Computed values

Formula, Symmetry, Case, Functional, Volume per atom [A^3/atom], experiment
orthorhombic Ag2 Ca1 Ga4 Y1, Amm2, [100] axis strained uniaxially by -1.5%, PET-MAD-S 1.6 (machine-learned potential), 19.4, -
monoclinic RuO₄ (ruthenium(VIII) oxide), C2/c, at 1.5 gigapascals, rev-vdW-DF2, 14.0, -
K3Na(SO4)2, P-3m1, -, r²SCAN, 14.4, volume 14.59 Å³/atom (diffraction)
rhombohedral Ga3 Na1 Te5, R32, -, r2SCAN+rVV10, 30.6, volume 30.28 Å³/atom (diffraction)